* In₂GaSb₂As (space group P3m1, No. 156): PET-OMat-S (machine-learned potential) minimum optical phonon frequency ω_min at the Γ point (imaginary modes negative) 22.84 cm-1
* NaHf2N3 (space group Immm): DFT (r2SCAN) calculated VBM–CBM gap 1.26 eV
* rock-salt lanthanum monosulfide, (001) plane strained biaxially by -2.4%: PET-OMat-S (machine-learned potential) minimum optical phonon frequency ω_min at the Γ point (imaginary modes negative) 242.5 cm-1
* BaAlSiH (space group P3m1), -0.8% uniaxial strain along [0001]: DFT (PBEsol) polycrystalline shear modulus in the Voigt-Reuss-Hill approximation 41.94 GPa, E_Hill 100.0 GPa, elastic modulus C11 137.5 GPa, elastic modulus C12 33.21 GPa, elastic modulus C13 28.75 GPa
* KZnBi (space group P-6m2, No. 187): DFT (LDA) volumetric mass density 5.53 g/cm3, DOS(EF) 0.023 per eV per atom
* ordered ZnS₀.₅Se₀.₅ (space group P-4m2, No. 115), (001) plane strained biaxially by +1.5%: Stillinger-Weber (force field) strain energy per atom 2.989 meV per atom, mean biaxial stress (tension positive) 1.480 GPa
* BaAl₂O(BO₃)₂ (space group R32, No. 155): hybrid DFT (HSE06) net spin moment 0.00 μB/atom
* Cs₂Zn₁₀P₃I₁₃ (space group Cm, No. 8): hybrid DFT (HSE06) calculated VBM–CBM gap 3.22 eV
* W₂IrPt (space group Pmm2, No. 25): SevenNet-l3i5 (machine-learned potential) minimum optical phonon frequency ω_min at the Γ point (imaginary modes negative) 44.97 cm-1
* HfBe₂ (space group P6/mmm, No. 191), NM calculation: DFT (r2SCAN) shear modulus 111 GPa, E 259 GPa
* In2GaN3 (space group P-3m1): DFT (PBEsol) minimum optical phonon frequency ω_min at the Γ point (imaginary modes negative) 105.4 cm-1
* cristobalite-like boron phosphate, under 4 GPa pressure: DFT (PBEsol) V/N 10.0 A^3/atom; vs experiment: BPO4 (I-4) at ambient pressure: volume 10.38 Å³/atom (diffraction)
* α-cristobalite SiO2 (space group P43212), (001) surface, 8.6 Å film: PBE+D3 (remark: doubtful: it includes the strain energy of another functional's geometry) γ_surf 2.11 J/m²; vs experiment: SiO2 (amorphous): mean surface energy 0.259 J/m² (296 K, heat of solution)
* BaCa₂Sb₂ (space group P-3m1, No. 164): PET-MAD-S 1.6 (machine-learned potential) minimum optical phonon frequency ω_min at the Γ point (imaginary modes negative) 74.02 cm-1, average κL at 300 K 2.802 W/(m·K), lattice thermal conductivity perpendicular to the c axis at 300 K 2.749 W/(m·K), c-axis phonon thermal conductivity κph at T = 300 K 2.907 W/(m·K), average κL at 300 K (isotopically pure) 2.823 W/(m·K)
* GeSSe (space group P3m1, No. 156), 2D sheet, N = 2 layers: PBE+D3(BJ) cleavage energy 0.36 J/m²
* MnFeIr₄ (space group P4/mmm, No. 123), double counting: fixed, kelvin: 600: PBEsol+DMFT at 600 K with a fixed double counting magnetic-ion contribution to the states at the poorer edge of the DMFT gap (0 if there is no gap or a wide band sets it) 0.0 %
* MnNi₆Al (space group P4/mmm, No. 123): DFT (r2SCAN) V/N 11.1 A^3/atom
* Cs₃V₅O₁₄ (space group P31m, No. 157): DFT (PBEsol) V/N 18.4 A^3/atom
* Y₂CS (space group R-3m, No. 166): QSGW minimum vertical gap Eg,dir in qsGW 0.96 eV
* Zr₂VCN₂ (space group P-3m1, No. 164): DFT (r2SCAN) (remark: doubtful) V/N 11.2 A^3/atom
* Rb₃Mn₂As₂F₁₃ (space group C2/m, No. 12): r2SCAN+U volumetric mass density 4.01 g/cm3, decomposition energy ΔEd (compound minus competing phases) 27 meV per atom
* Na₂RuO₃ (space group C2/m, No. 12): DFT (r2SCAN) largest atom-resolved magnetic moment 1.11 Bohr magnetons, saturation magnetization 0.00 T, energy change from FM to the most stable non-FM ordering -21 meV per magnetic atom
* KLiSe₃ (space group Cmc2₁, No. 36): hybrid DFT (HSE06) calculated VBM–CBM gap 0.64 eV
* TaW2 (space group I4/mmm), on the lattice of TaNi2: DFT (PBE) minimum optical phonon frequency ω_min at the Γ point (imaginary modes negative) 224.4 cm-1
* CsIr2In6Ga3 (space group P6/mmm): DFT (r2SCAN) net spin moment 0.00 μB/atom
* Li₄CoO₄ (space group Cmcm, No. 63), compare: mixture: DFT (LDA) volume in the local-density approximation 9.13 A^3/atom, LDA formation energy -1.783 eV atom⁻¹, LDA max. site moment 2.74 Bohr magnetons
* Th3GeC (space group Cmcm): PBEsol, quasi-harmonic to first order αL (directional mean, 300 K, PBEsol) 8.0 ppm/K, average linear thermal expansion coefficient from 300 to 1000 K calculated with PBEsol 8.5 ppm/K, thermodynamic Gruneisen parameter γth from PBEsol at T = 300 K 1.29
* CsPdGaSe3 (space group Cmcm): r2SCAN+rVV10 volumetric mass density 4.63 g/cm3, cohesive energy (E_coh) 3.51 eV atom⁻¹
* perovskite potassium magnesium fluoride, under 9 GPa pressure: DFT (PBEsol) minimum optical phonon frequency ω_min at the Γ point (imaginary modes negative) 186.7 cm-1, average κL at 300 K 10.06 W/(m·K), average κL at 300 K (isotopically pure) 10.21 W/(m·K); vs experiment: KMgF3 (Pm-3m) at ambient pressure: thermal conductivity 10 W/(m K) (295 K)
* Cs3FeCl2F4 (space group P4/mmm): r2SCAN+U+rVV10 volumetric mass density 4.32 g/cm3, decomposition energy ΔEd (compound minus competing phases) 2 meV per atom
* B2 ScAg (space group Pm-3m), +3% uniaxial strain along [001]: DFT (r2SCAN) calculated VBM–CBM gap 0.00 eV
* HfRuGe (space group Pnma, No. 62), NM calculation: DFT (r2SCAN) volumetric mass density 11.87 g/cm3, cohesive energy (E_coh) 6.27 eV atom⁻¹, DOS(EF) 0.20 per eV per atom